Calculated properties

[r2SCAN meta-GGA] FePt5 (space group Cmmm): elastic constant (C11) = 336 GPa, elastic constant (C12) = 211 GPa, elastic constant (C13) = 215 GPa, elastic constant (C22) = 339 GPa, elastic constant (C23) = 209 GPa, elastic constant (C33) = 336 GPa
[r2SCAN meta-GGA] SrMgGe2O6 (space group C2/c): elastic constant (C46) = 0.7 GPa
[r2SCAN meta-GGA] ZrMnFe (space group Amm2): elastic constant (C44) = 76.5 GPa, elastic constant (C55) = 74.4 GPa, elastic constant (C66) = 72.1 GPa
[r2SCAN meta-GGA] NdIr2 (space group Fd-3m): elastic constant (C11) = 288 GPa, elastic constant (C12) = 155 GPa, elastic constant (C44) = 94.5 GPa
[r2SCAN+rVV10] niobium oxydiiodide (space group C2): elastic constant (C44) = 19.5 GPa, elastic constant (C55) = 18.2 GPa, elastic constant (C66) = 11.1 GPa, elastic constant (C15) = -3.2 GPa, elastic constant (C25) = -0.7 GPa, elastic constant (C35) = -13.2 GPa
[r2SCAN meta-GGA] hexagonal rhenium diboride: elastic constant (C11) = 674 GPa, elastic constant (C12) = 159 GPa, elastic constant (C13) = 126 GPa, elastic constant (C33) = 1078 GPa, elastic constant (C44) = 278 GPa; vs observed: C11 674 GPa (hexagonal ReB2 type, 295 K, resonant ultrasound spectroscopy), C12 192 GPa (hexagonal ReB2 type, 295 K, resonant ultrasound spectroscopy), C13 185 GPa (295 K, resonant ultrasound spectroscopy), C33 1023 GPa (hexagonal ReB2 type, 295 K, resonant ultrasound spectroscopy), C44 269 GPa (hexagonal ReB2 type, 295 K, resonant ultrasound spectroscopy)
[r2SCAN meta-GGA] Cu2ZnGeSe2S2 (space group Pmn2_1): elastic constant (C11) = 125 GPa, elastic constant (C12) = 54.0 GPa, elastic constant (C13) = 40.6 GPa, elastic constant (C22) = 117 GPa, elastic constant (C23) = 41.8 GPa, elastic constant (C33) = 151 GPa
[r2SCAN meta-GGA] Y6GaSi2 (space group Immm): elastic constant (C11) = 110 GPa, elastic constant (C12) = 36.8 GPa, elastic constant (C13) = 41.1 GPa, elastic constant (C22) = 111 GPa, elastic constant (C23) = 43.7 GPa, elastic constant (C33) = 99.5 GPa
[r2SCAN meta-GGA] Y5In4Al (space group P4/mmm): elastic constant (C11) = 73.8 GPa, elastic constant (C12) = 54.3 GPa, elastic constant (C13) = 59.0 GPa, elastic constant (C33) = 69.6 GPa, elastic constant (C44) = 51.6 GPa, elastic constant (C66) = 52.9 GPa
[r2SCAN meta-GGA] SrZnPdF6 (space group P312): elastic constant (C11) = 106 GPa, elastic constant (C12) = 68.1 GPa, elastic constant (C13) = 59.7 GPa, elastic constant (C33) = 73.6 GPa, elastic constant (C44) = 34.8 GPa, elastic constant (C15) = -7.8 GPa
[r2SCAN meta-GGA] K2Pt(NO2)4Cl2 (space group P2_1/c): elastic constant (C44) = 5.5 GPa, elastic constant (C55) = 10.6 GPa, elastic constant (C66) = 1.4 GPa, elastic constant (C15) = 1.2 GPa, elastic constant (C25) = 1.3 GPa, elastic constant (C35) = -0.8 GPa
[r2SCAN meta-GGA] Ba2Sr2Pd3 (space group C2/m): elastic constant (C11) = 59.0 GPa, elastic constant (C12) = 21.0 GPa, elastic constant (C13) = 17.0 GPa, elastic constant (C22) = 41.4 GPa, elastic constant (C23) = 25.9 GPa, elastic constant (C33) = 29.4 GPa